Crystal, Space group, System, Method, Remark, Result, observed
orthorhombic NbPtMo2Se8, "Pmm2, no. 25", -, rVV10, -, density of states within about 0.4 eV of the Fermi energy 0.590 states/eV per atom; Hill shear modulus 23.60 GPa; E_VRH 60.48 GPa; Poisson's ratio ν_H in the Hill approximation 0.281, -
hexagonal molybdenum phosphide, -, applied [0001]–[11-20] shear of +4.5%, DFT-r2SCAN, without LO-TO splitting, highest Γ-point phonon frequency 443 1/cm, "unstrained MoP (P-6m2): highest zone-centre phonon 409 cm⁻¹ (single crystal, Raman at room temperature)"